NbTa2C3 (I4/mmm) was studied in PET-OMat-S (machine-learned potential) (remark: without LO-TO splitting), where its highest zone-center phonon frequency equals 601 cm-1.
rucklidgeite (PbBi2Te4) (R-3m) was studied in DFT-PBE, where its calculated band gap equals 0.6 eV. In the lab, it shows a band gap of 0.23 eV (an indirect gap, at 17 K, by angle-resolved photoemission, on a single crystal).